First-principles data

At the DFT-PBEsol level, orthorhombic LaMnSi₂ [Cmcm] (remark: without LO-TO splitting) shows an ω_max(Γ) of 411 cm⁻¹. At the DFT-r2SCAN level, tetragonal PdNiSn₄ [P4/mmm] (at a pressure of 6 GPa) (remark: without LO-TO splitting) shows an ω_max(Γ) of 197 cm⁻¹. At the DFT-r2SCAN level, SrMgCr2O8 [P-3m1] (remark: has imaginary modes; without LO-TO splitting) shows an ω_max(Γ) of 997 cm⁻¹. At the DFT-PBEsol level, monoclinic Na₂Pb₂S₃ [C2/m] (remark: without LO-TO splitting) shows an ω_max(Γ) of 251 cm⁻¹. According to DFT-r2SCAN, trigonal Sc₅FeSe₆ [P-31m] (using the Sc₅FeTe₆ cell parameters) (remark: doubtful: the cells may be in different spin or electronic states, so their differences needn't come from the stated change; without LO-TO splitting) has an ω_max(Γ) of 163 cm⁻¹. According to PET-OMAD-S (machine-learned potential), Pt4AgPdPb2 [I4/mmm] (remark: without LO-TO splitting) has an ω_max(Γ) of 170 cm⁻¹. According to optB88-vdW, cubic Si₄GeC₃ [P-43m] (remark: doubtful: the result may have an error that comes from the set-up or the analysis; without LO-TO splitting) has an ω_max(Γ) of 668 cm⁻¹. At the DFT-PBEsol level, orthorhombic bismuth metasilicate [Cmc2₁] (uniaxial ε_[100] = -3%, ε_⊥ = 0) (remark: without LO-TO splitting) shows an ω_max(Γ) of 1013 cm⁻¹. According to DFT-r2SCAN, monoclinic HfTi₂Ni₃PdAs₄ [Pm] (remark: without LO-TO splitting) has an ω_max(Γ) of 308 cm⁻¹. At the PET-MAD-S 1.6 (machine-learned potential) level, Pd3Sn4 [R-3m] (remark: without LO-TO splitting) shows an ω_max(Γ) of 189 cm⁻¹. At the DFT-r2SCAN level, tetragonal NaZn₂AlSe₄ [I-42m] (remark: without LO-TO splitting) shows an ω_max(Γ) of 361 cm⁻¹. At the PET-OMat-S (machine-learned potential) level, tetragonal NiPtCu₆ [P4/mmm] (remark: without LO-TO splitting) shows an ω_max(Γ) of 242 cm⁻¹. According to DFT-r2SCAN, hexagonal Ba₃Te₂O₉ [P6₃/mmc] (remark: without LO-TO splitting) has an ω_max(Γ) of 765 cm⁻¹. According to DFT-PBEsol, Cs2LiInCl6 [P-3m1] (+0.75% uniaxial strain along [1-100]) (remark: without LO-TO splitting) has an ω_max(Γ) of 341 cm⁻¹. Experimentally, unstrained Cs2LiInCl6 (R-3m) has a highest zone-centre phonon of 321 cm⁻¹ (powder, Raman). According to DFT-r2SCAN, alpha-molybdenum disilicide [I4/mmm] (remark: without LO-TO splitting) has an ω_max(Γ) of 441 cm⁻¹. In experiments on it, the highest zone-centre phonon is 440 cm⁻¹ (Raman scattering). At the AM05 level, CrAl [Pm-3m] (remark: not the ground state; without LO-TO splitting) shows an ω_max(Γ) of 339 cm⁻¹. According to r²SCAN+U, TiV2MoO6 [R3] (remark: without LO-TO splitting) has an ω_max(Γ) of 660 cm⁻¹. According to DFT-HSE06, rhombohedral Cs₂RbMg₃H₉ [R-3m] (uniaxial ε_[11-20] = -3%, ε_⊥ = 0) (remark: without LO-TO splitting) has an ω_max(Γ) of 1300 cm⁻¹. At the SevenNet-0 (machine-learned potential) level, rhombohedral RuVO₃ [R-3] (remark: without LO-TO splitting) shows an ω_max(Γ) of 512 cm⁻¹. At the DFT (LDA) level, cubic Li₄HF₃ [Pm-3m] (remark: without LO-TO splitting) shows an ω_max(Γ) of 1004 cm⁻¹. At the DFT-PBEsol level, rhombohedral VB₂ (vanadium diboride) [R-3m] (ε_[0001] = +0.8%, uniaxial) (remark: without LO-TO splitting) shows an ω_max(Γ) of 1010 cm⁻¹. According to DFT-r2SCAN, orthorhombic BaNi₂Si [Pmmn] (remark: without LO-TO splitting) has an ω_max(Γ) of 386 cm⁻¹. At the DFT-HSE06 level, rhombohedral Cd₄ZnSTe₄ [R3m] (-1.5% equibiaxial strain in (11-20)) (remark: without LO-TO splitting) shows an ω_max(Γ) of 277 cm⁻¹. At the r²SCAN+rVV10 level, orthorhombic BiInS₃ [Ama2] (remark: without LO-TO splitting) shows an ω_max(Γ) of 298 cm⁻¹.